Computed values

tetragonal CoIn2 (space group No. 123) by PBEsol+DMFT → coefficient of the T-linear term in the electronic heat capacity 6.747 mJ/(mol K²)
trigonal LaFeN2 (space group No. 152) by r2SCAN meta-GGA → C_v(50 K) 14.8 J/(mol K), C_v(100 K) 37.6 J/(mol K), C_v(200 K) 66.8 J/(mol K), C_v(298 K) 80.4 J/(mol K), C_v(600 K) 93.6 J/(mol K), C_v(1000 K) 97.6 J/(mol K)
rhombohedral TlAsF6 (space group No. 148) by r2SCAN meta-GGA → C_v(50 K) 60.8 J/(mol K), C_v(100 K) 88.0 J/(mol K), C_v(200 K) 133.6 J/(mol K), C_v(298 K) 159.2 J/(mol K), C_v(600 K) 187.2 J/(mol K), C_v(1000 K) 194.4 J/(mol K)
perovskite LaNiO3 (11-20) surface (space group No. 167), 10.8 Å slab by PBEsol+DMFT → coefficient of the T-linear term in the electronic heat capacity 11.800 mJ/(mol K²)
cubic YAl4Sn (space group No. 216) by r2SCAN meta-GGA → E_above_hull 109 meV atom⁻¹, cohesion energy 3.83 eV/atom, DOS at the Fermi level 0.55 per eV per atom, γ_bare 7.80 mJ/(mol K²), ρ 4.40 g/cc, energy of formation including the spin-orbit interaction -0.205 eV/atom
EuMoH5 (space group P21/m) by r2SCAN meta-GGA → E_above_hull 0.0 meV atom⁻¹, cohesion energy 3.11 eV/atom, DOS at the Fermi level 0.30 per eV per atom, γ_bare 4.90 mJ/(mol K²), ρ 6.14 g/cc
cubic InP (space group No. 216) by DFT (PBEsol) → average linear thermal expansion coefficient at 300 K 4.392 ×10⁻⁶ K⁻¹, Grüneisen constant γ at 300 K 0.594, C_p at 300 K 45.32 J/(mol K), entropy at 298.15 K 64.68 J/(mol K); vs lab value: linear thermal expansion coefficient 4.6 10⁻⁶/K (300 K), Grüneisen parameter 0.6 (high-temperature value, thermal expansion), heat capacity 45.2 J/(mol K) (zincblende, 298 K), standard entropy 59.8 J/(mol K) (298 K)
monoclinic RbCrUO6(OH)·H2O (space group No. 14) by r2SCAN meta-GGA → phonon contribution to the entropy (T = 50 K) 45 J/(mol K), phonon contribution to the entropy (T = 100 K) 112 J/(mol K), phonon contribution to the entropy (T = 200 K) 224 J/(mol K), phonon contribution to the entropy (T = 298 K) 309 J/(mol K), phonon contribution to the entropy (T = 600 K) 496 J/(mol K), phonon contribution to the entropy (T = 1000 K) 650 J/(mol K)
tetragonal Mg5AgIn (space group No. 123) by r2SCAN meta-GGA → E_above_hull 73 meV atom⁻¹, cohesion energy 2.03 eV/atom, DOS at the Fermi level 0.34 per eV per atom, γ_bare 5.67 mJ/(mol K²), ρ 3.64 g/cc
orthorhombic SrRhSn2 (space group No. 63) by r2SCAN meta-GGA → E_above_hull 0.0 meV atom⁻¹, cohesion energy 4.12 eV/atom, DOS at the Fermi level 0.43 per eV per atom, γ_bare 4.08 mJ/(mol K²), ρ 7.26 g/cc, energy of formation including the spin-orbit interaction -0.683 eV/atom
orthorhombic ZrTiZnN (space group No. 63) by r2SCAN meta-GGA → E_above_hull 0.0 meV atom⁻¹, cohesion energy 5.37 eV/atom, DOS at the Fermi level 0.50 per eV per atom, γ_bare 4.76 mJ/(mol K²), ρ 6.51 g/cc
monoclinic LaCoRhGa2 (space group No. 11) by r2SCAN meta-GGA → E_above_hull 113 meV atom⁻¹, cohesion energy 4.54 eV/atom, DOS at the Fermi level 0.58 per eV per atom, γ_bare 6.80 mJ/(mol K²), ρ 8.11 g/cc
tetragonal NiPt5Sb (space group No. 123) by r2SCAN meta-GGA → E_above_hull 27 meV atom⁻¹, cohesion energy 5.27 eV/atom, DOS at the Fermi level 0.60 per eV per atom, γ_bare 9.87 mJ/(mol K²), ρ 16.61 g/cc, energy of formation including the spin-orbit interaction -0.149 eV/atom
YScZn2Sn2 (space group P63/mmc) by r2SCAN meta-GGA → E_above_hull 0.0 meV atom⁻¹, cohesion energy 3.54 eV/atom, DOS at the Fermi level 0.16 per eV per atom, γ_bare 2.28 mJ/(mol K²), ρ 6.34 g/cc, energy of formation including the spin-orbit interaction -0.609 eV/atom
tetragonal Ta2Sn (space group No. 139) by DFT (PBEsol) → entropy at 298.15 K 111.60 J/(mol K)
monoclinic Hf6Ni2CO (space group No. 12) by PBEsol+DMFT → coefficient of the T-linear term in the electronic heat capacity 10.46 mJ/(mol K²)
PtNiSb4 (space group P2/m) by PBEsol+DMFT → coefficient of the T-linear term in the electronic heat capacity 5.358 mJ/(mol K²)
Sr5Rh3 (space group P63/mcm) by r2SCAN meta-GGA → E_above_hull 82 meV atom⁻¹, cohesion energy 3.29 eV/atom, DOS at the Fermi level 0.50 per eV per atom, γ_bare 9.52 mJ/(mol K²), ρ 5.41 g/cc
orthorhombic MgScSbO5 (space group No. 36) by PET-MAD, harmonic, on a structure that the potential relaxed and DFT didn't → edge ratio ν_high/ν_low of the lowest-lying vibrational band gap predicted by an ML potential (1 for a gapless spectrum) 1.06, MLIP zero-point energy E_ZPE 72.4 meV atom⁻¹, vibrational contribution to the entropy at T = 298 K (ML potential) 135.2 J/(mol K)
trigonal Rb3SrNp2O9 (space group No. 164) by r2SCAN meta-GGA → E_above_hull 51 meV atom⁻¹, cohesion energy 5.28 eV/atom, DOS at the Fermi level 0.74 per eV per atom, γ_bare 26.4 mJ/(mol K²), ρ 6.32 g/cc, energy of formation including the spin-orbit interaction -2.765 eV/atom
TiW (space group Imma) by PBEsol+DMFT → coefficient of the T-linear term in the electronic heat capacity 5.430 mJ/(mol K²)
orthorhombic Y2Nb3Ge4 (space group No. 62) by r2SCAN meta-GGA → E_above_hull 0.0 meV atom⁻¹, cohesion energy 5.60 eV/atom, DOS at the Fermi level 0.33 per eV per atom, γ_bare 7.02 mJ/(mol K²), ρ 7.29 g/cc
tetragonal Co2Cu2Al (space group No. 139) by PBEsol+DMFT → coefficient of the T-linear term in the electronic heat capacity 27.570 mJ/(mol K²)
cubic RhGaSb (110) surface (space group No. 216), 4.3 Å slab by PBEsol+DMFT → coefficient of the T-linear term in the electronic heat capacity 5.574 mJ/(mol K²)